[GW (G₀W₀@r2SCAN)] NiSeO4 (Cmcm): calculated band gap = 4.48 eV
[r2SCAN+rVV10] PbS(100)/Ge(100): separation work = 0.770 J/m^2, shortest nearest-neighbour distance across the interface = 3.13 angstrom, interfacial dipole = -0.636 eV
[r2SCAN+rVV10] non-crystalline tantalum zirconium silicon oxide (Zr/(Ta+Zr+Si) = 0.21, Si/(Ta+Zr+Si) = 0.05) (remark: a learned potential made the glass): harmonic heat capacity at 500 K = 0.382 J g⁻¹ K⁻¹, harmonic heat capacity at 600 K = 0.397 J g⁻¹ K⁻¹
[r2SCAN] Ca4ZrTi3Ge4O20 (P-1): formation energy from the elements = -2.89 eV atom⁻¹
[r2SCAN] Ca3WO6 (P21/c): αe = 3.36, electron polaron binding energy = 240 meV, hole–LO-phonon Fröhlich coupling αh = 7.13, average longitudinal optical (LO) phonon energy = 68 meV
[r2SCAN+rVV10] RbOH·3H2O (P21/c): volume per atom = 9.6 Å3/atom
[PBEsol] NiAg2Cu4 (R3m), at 5 GPa: volume per atom = 12.5 Å3/atom
[r2SCAN + spin-orbit coupling] MgCdTe2 (R3m), hole transport: (S²σ/τ)_max at T = 300 K subject to abs(S) ≥ 100 μV/K = 6.7 ×10¹⁰ W/(m K² s)
[r2SCAN] RaLa2ZnO5 (I4/mcm): volume per atom = 15.7 Å3/atom
[r2SCAN+rVV10] C10H8F6N8O (Cc): hole effective mass at 19° from the normal to the bc plane = 16 m_0, hole effective mass at 19° from the c axis = 31 m_0
[r2SCAN] TiMnPt2 (P4/mmm): incompressibility = 194 GPa
[rev-vdW-DF2] SnPtS2Te2 (P2/m): density of states N(E) averaged over approximately EF ± 0.2 eV = 0.227 states/eV per atom
[r2SCAN] FePtAl2 (Fm-3m): dNN(Fe–Al) = 2.58 angstrom, dNN(Pt–Al) = 2.58 angstrom
[r2SCAN] Ag3Au6Ge (P21/m): resistivity–mean free path product along the worst axis = 17.3 ×10⁻¹⁶ Ω m²
[HSE06] perovskite Mn2CrSbO6: high-frequency relative permittivity = 4.46, refractive index = 2.11, optical birefringence = 0.006, reflectivity below the band gap = 0.128, clamped-ion polarisability = 13.6 Å³ per formula unit
[HSE06 + spin-orbit coupling] Ba(PF6)F (P-1), electrons as charge carriers: Seebeck coefficient at 300 K and a carrier concentration of 1e+18 cm⁻³ = -427 μV/K, Seebeck coefficient at 300 K and a carrier concentration of 1e+19 cm⁻³ = -235 μV/K, Seebeck coefficient at 300 K and a carrier concentration of 1e+20 cm⁻³ = -81 μV/K
[r2SCAN+U] calcium-ferrite-type CaCr2O4: ⟨q_Bader⟩(Ca) = 1.56 e, ⟨q_Bader⟩(Cr) = 1.84 e, ⟨q_Bader⟩(O) = -1.31 e
[r2SCAN] Ba2CuWO6 (I4/mmm): maximum phonon wavenumber = 820 1/cm, average phonon frequency = 302 1/cm, Debye temperature θD from the average phonon frequency = 579 K, largest frequency gap in the phonon band structure = 60 1/cm, zero-point energy = 56.1 meV/atom, isochoric specific heat capacity (298 K) = 0.328 J g⁻¹ K⁻¹
[r2SCAN] MnPt8 (I4/mmm), (110) surface, ending in 3 Pt over MnPt2: Δz of surface Pt (positive away from the slab center) = -0.06 angstrom
[r2SCAN+rVV10] CsRbO6 (I4/mcm) (remark: the magnetic order is undecided): magnetic moment = 0.12 Bohr magnetons per atom
[HSE06+D3] B2 YAu (Pm-3m): a-axis lattice constant = 3.528 angstrom; vs measured: a = 3.559 Å (diffraction)
[r2SCAN] TlLa15O24 (R-3): calculated density = 6.10 g/cm3, energy relative to competing phases = 20 meV/atom, cohesion energy = 6.71 eV atom⁻¹
[r2SCAN+rVV10] Fe(110)/Ni2In3(01-11): separation work = 2.84 J/m^2, shortest nearest-neighbour distance across the interface = 2.37 angstrom, work function of Fe minus that of Ni2In3 = 0.77 eV
[LDA] MgTiAg4 (Cmmm): density of states N(E) averaged over approximately EF ± 0.2 eV = 0.504 states/eV per atom
[HSE06] BaLiBi (P63/mmc): calculated band gap = 1.14 eV
[r2SCAN] Ca2ZrPd9 (P4/mmm): ωp = 3.51 eV, Fermi velocity vF (rms) = 3.85 ×10⁵ m/s, ρ0λ product = 18.9 ×10⁻¹⁶ Ω m², smallest principal plasma frequency = 3.39 eV, ħω_p (max) = 3.57 eV, product of resistivity and electron mean free path along the most favourable axis = 18.3 ×10⁻¹⁶ Ω m²
[r2SCAN+rVV10 shifted to the HSE06 gap] CsAg2Br2F (P21/m): absorption threshold for vertical transitions at α = 1 μm⁻¹ = 3.49 eV, calculated energy difference ΔE (absorption onset minus band gap) = 0.76 eV, absorption threshold for vertical transitions at α = 10 μm⁻¹ = 4.50 eV, linear absorption coefficient (direct transitions, 589 nm) = 0.00 per μm, maximum theoretical PV efficiency for a 0.5-micrometer-thick absorber (direct absorption only) = 1.7 %
[r2SCAN] ScPtZn2 (Pmmn): DOS(EF) = 0.39 per eV per atom
[r2SCAN] BaGeO3 (C2/c): hole effective mass at 5° from the a axis = 1.4 m_0, m*h,b = 6.8 m_0, hole mass 5° off the ab-plane normal = 17 m_0
[r2SCAN] InAl4SbAs4 (Imm2), +1% biaxial strain in the (001) plane: ε(0) = 11.6
[r2SCAN+rVV10] TiWO5 (P21/c), no spin: calculated density = 6.67 g/cm3, cohesion energy = 6.70 eV atom⁻¹
[r2SCAN with HSE06 band edges] Zn2Ti3O8 (P4332), interstitial O, in the growth that favours it most: formation energy for EF in the middle of the band gap = 2.58 eV